First-principles data

Q: What does rVV10 give for C₂H₂BClF₃N [P1̄]?
A: The atomic volume is 12.2 Å^3/atom.
When it is measured, the volume is 12.98 Å³/atom (173 K, diffraction).